{"compound": "tetragonal SrAu2S2", "space_group": "#141", "system": "missing S atom", "method": "r2SCAN+rVV10 with HSE06 band edges", "unpaired electrons (charge +2)": 0.00, "unpaired electrons (charge +1)": 1, "unpaired electrons (charge 0)": 0.00, "unpaired electrons (charge -2)": 0.00}
{"compound": "Fm-3m YH2(111) on C2/c Ta2O5(100)", "method": "r2SCAN+rVV10", "remark": "this method failed a lab check: work of separation", "work of separation [J/m²]": 1.28}
{"compound": "BaI2", "space_group": "Fm-3m", "observed": "BaI2 (Pnma): volume 42.18 Å³/atom (diffraction)", "method": "r2SCAN meta-GGA", "volume [Å³ per atom]": 48.1}
{"compound": "orthorhombic Pt5Zn3", "space_group": "#65", "system": "+1% uniaxial strain parallel to [001]", "method": "WC", "calculated band gap [eV]": 0.00}
{"compound": "hexagonal Tb3CuSnS7", "space_group": "#173", "method": "r2SCAN meta-GGA", "refractive indices for light polarised (across c)": 2.677, "refractive indices for light polarised (along c)": 2.654}
{"compound": "C18H8B2N4O4", "space_group": "P-1", "method": "r2SCAN+rVV10", "energy above hull [meV/atom]": 457, "cohesive energy [eV/atom]": 5.67, "density [g/cm³]": 1.55}
{"compound": "trigonal MgZnSe2", "space_group": "#156", "system": "Zn on the Se site, on the 1a site, fractional coordinates 0, 0, 0.62", "method": "HSE06 hybrid DFT", "remark": "further charges may be stable", "transition level above valence band (+2/+1) [eV]": 1.65, "transition level below conduction band (+2/+1) [eV]": 1.13, "transition level above valence band (+1/0) [eV]": 1.99, "transition level below conduction band (+1/0) [eV]": 0.79, "transition level above valence band (0/-1) [eV]": 2.57, "transition level below conduction band (0/-1) [eV]": 0.21}
{"compound": "Sc5Cu2", "space_group": "C2/c", "method": "r2SCAN meta-GGA", "volume [Å³ per atom]": 20.6}
{"compound": "Rb2PtI2Br4", "space_group": "I4/mmm", "method": "HSE06 hybrid DFT", "calculated least direct gap [eV]": 1.54, "calculated band gap with spin-orbit coupling [eV]": 1.21, "calculated least direct gap with spin-orbit coupling [eV]": 1.55}
{"compound": "rhombohedral ScTi4Te8", "space_group": "#166", "method": "r2SCAN+rVV10", "mean Bader basin volume (Sc) [Å³]": 11.6, "mean Bader basin volume (Ti) [Å³]": 11.5, "mean Bader basin volume (Te) [Å³]": 37.2}
{"compound": "orthorhombic RbBrO4", "space_group": "#62", "method": "r2SCAN meta-GGA", "electrons per atom (filled shells, Rb 4p)": 6.0, "band centre from the valence band top (filled shells, Rb 4p) [eV]": -7.40, "electrons per atom (filled shells, Br 4p)": 1.7, "band centre from the valence band top (filled shells, Br 4p) [eV]": -5.81, "electrons per atom (filled shells, O 2p)": 4.8, "band centre from the valence band top (filled shells, O 2p) [eV]": -1.71}
{"compound": "trigonal MgBe3NOF9", "space_group": "#158", "method": "HSE06 hybrid DFT", "calculated least direct gap [eV]": 4.91}
{"compound": "triclinic C20H22Mo2N2O8", "space_group": "#2", "method": "r2SCAN+rVV10", "electron mass (at 13° from c) [m_e]": 2.9, "electron mass (at 13° from the normal to the ac plane) [m_e]": 18}
{"compound": "tetragonal Li2CuI4", "space_group": "#111", "method": "r2SCAN+rVV10", "energy above hull [meV/atom]": 85, "cohesive energy [eV/atom]": 2.65, "density [g/cm³]": 4.17, "formation energy with spin-orbit coupling [eV/atom]": -0.758}
{"compound": "HoScNi", "space_group": "Pnma", "system": "(101) surface, no spin", "method": "r2SCAN meta-GGA", "surface energy [J/m²]": 1.38}
{"compound": "monoclinic Ag2CoTi2S6", "space_group": "#12", "method": "r2SCAN meta-GGA", "largest spin moment within a sphere [μB]": 0.38}